Simulation summary

When electron transport in orthorhombic potassium calcium fluoride (KCaF3) in Pnma, #62 is calculated with HSE06 + spin-orbit coupling, the (S²σ/τ)_max at T = 300 K is 3.1 ×10¹⁰ W/(m K² s), the (S²σ/τ)_max at T = 600 K is 8.8 ×10¹⁰ W/(m K² s) and the (S²σ/τ)_max at T = 900 K is 16 ×10¹⁰ W/(m K² s). We ran r2SCAN+rVV10 on monoclinic lead thorium telluride (PbThTe3) in P2_1/m, #11 and found that its energy above the ground-state hull is 19 meV/atom, its cohesive energy is 4.42 eV/atom, its theoretical density is 7.92 g/cc and its ΔEf with SOC is -0.992 eV/atom. When monoclinic lead manganese tungsten oxide (Pb2MnWO6) in C2/m, #12 (collinear up-up-down state) is calculated with r²SCAN, the largest local spin magnetic moment μ_spin is 4.461 μB and the ΔE vs. the calculation with initially parallel spins is -13.17 meV per Mn atom. When cubic intermetallic Pd2HfIn in Fm-3m, #225 is calculated with LDA, the cell parameter a is 6.444 Å. Experiment gives it a = 6.534 Å (polycrystal, powder X-ray diffraction).